First-principles data

With r2SCAN+rVV10, we obtain for CaLa2O2 (I4/mmm) (remark: metallic, and in good metals electrons carry most of the heat) a Pugh's ratio B/G of 1.49, a P-wave velocity V_P of 3.86 km s⁻¹, a transverse elastic wave velocity v_t of 2.30 km s⁻¹, a Debye sound velocity v_D of 2.55 km s⁻¹, a T_Debye of 244 K and a κ_ph,min of 0.49 W/(m·K).
Calculations on K2NiF4-type Ca2SiO4 with HSE06 yield a computed E_gap of 6.15 eV.
With r2SCAN, we obtain for Au4Zn3Al (I4/mmm, no. 139) a Bader partial charge averaged over Au sites of -0.93 e, a Bader partial charge averaged over Zn sites of 0.61 e and a Bader partial charge averaged over Al sites of 1.87 e.
Calculations on LiPd2Al4 (R-3m) with r2SCAN yield an interband ε_2 at 0.5 eV of 41, an interband ε_2 at 0.75 eV of 19, an interband ε_2 at 1 eV of 7.7, an interband ε_2 at 1.25 eV of 3.8, an interband ε_2 at 1.5 eV of 2.7 and an interband ε_2 at 2 eV of 1.8.
With r2SCAN, we obtain for Ba2PuN3 (Cmcm, no. 63) a hull distance of 2 meV/atom, an E_coh of 4.63 eV/atom, a crystallographic density D_x of 7.45 g/cm^3 and a formation enthalpy with spin-orbit coupling of -1.069 eV/atom.
With r2SCAN+rVV10, we obtain for a cubic LiCl (100)/rhombohedral RbLaO2 (10-14) stack a work of separation of 0.345 J/m², a closest atomic contact across the interface of 1.80 angstrom and an interfacial dipole shift of 0.564 eV.
With HSE06 with r2SCAN's spin-orbit shift, we obtain for a BN/MoSeTe heterobilayer a computed energy gap of MoSeTe of 1.59 eV and a computed energy gap of BN of 5.65 eV.
With r2SCAN with HSE06 band edges, we obtain for Sn-site Mn (MnSn) in BiSnSbO6 (P-31c, no. 163) (defect formation energy minimized over growth conditions) (remark: further charges may be stable) an E_form at the VBM (q = -1) of 2.01 eV, an E_form at the VBM (q = -2) of 4.68 eV and an E_form at the VBM (q = -3) of 8.97 eV.
Calculations on electrons in Ca2(Se2O5)(SeO3) (P-1) with r2SCAN + SOC yield a Seebeck coefficient S at T = 900 K and doping concentration 1e+18 cm⁻³ of -730 uV/K, a Seebeck coefficient S at T = 900 K and doping concentration 1e+19 cm⁻³ of -532 uV/K, a Seebeck coefficient S at T = 900 K and doping concentration 1e+20 cm⁻³ of -332 uV/K and a Seebeck coefficient S at T = 900 K and doping concentration 1e+21 cm⁻³ of -125 uV/K.
With PBEsol+D3, we obtain for monoclinic CdSiO3 a computed E_gap of 2.67 eV. As measured, it has a band gap of 5.1 eV (powder, 10 K, synchrotron UV-VUV luminescence excitation edge).
With r2SCAN, we obtain for Ca2Au9Bi (R-3m) an average interband ε₂ between 800 and 2500 nm of 42.
Calculations on CaAc2RhO6 (P21/c) with HSE06 yield a max. abs. magnetic moment per Rh atom (within atomic spheres) of 0.60 μB.